First-principles data

Within an estimate of Ce³⁺'s light (PBEsol ΔSCF and a learned potential's force constants), BaSrLaAlO₅ [Fmmm] is found to have an estimated Ce³⁺ Stokes shift of 0.38 eV and an estimated FWHM of each of the two Ce³⁺ emission bands at 300 K of 251 meV.